Task: estimate the r²SCAN result for a random alloy of Ru0.75Co0.25 (P6_3/mmc).
Answer: ΔE_f 0.12 eV/atom

Q: What does r²SCAN give for In5Ge3 (I4/mcm)?
A: The ΔE_f is 0.18 eV/atom.

Task: estimate the LDA result for SrAuIn (Pnma) (remark: doubtful: it includes the strain energy of another functional's geometry).
Answer: ΔE_f -0.70 eV/atom

Q: What does r²SCAN give for a random alloy of Ti0.75Zr0.25 (P63/mmc)?
A: The ΔE_f is 0.06 eV/atom.

Task: estimate the r²SCAN result for L12 FePd3.
Answer: ΔE_f -0.16 eV/atom
In the lab, FePd3 (Pm-3m) shows a formation enthalpy of -63.99 kJ/mol (high-temperature direct synthesis calorimetry).

Task: estimate the r²SCAN+rVV10 result for AgPbMgCl5 (C2/c).
Answer: ΔE_f -1.46 eV/atom

Q: What does r²SCAN+U give for ErFe3(BO3)4 (R32)?
A: The ΔE_f is -2.50 eV/atom.

Q: What does r²SCAN give for AgCuHgSiSe4 (I-4)?
A: The ΔE_f is -0.33 eV/atom.